{"formula": "RuLiZn2", "sg": "P4/mmm", "xc": "PBEsol+DMFT", "γel [mJ/(mol K²)]": 3.876}
{"formula": "NiSe2", "sg": "C2/m", "case": "(001) plane strained biaxially by +1.2%", "xc": "PBEsol+DMFT", "γel [mJ/(mol K²)]": 4.767, "observed": "unstrained NiSe2 (Pa-3): Sommerfeld coefficient = 8.49 mJ/(mol K²) (by heat capacity)"}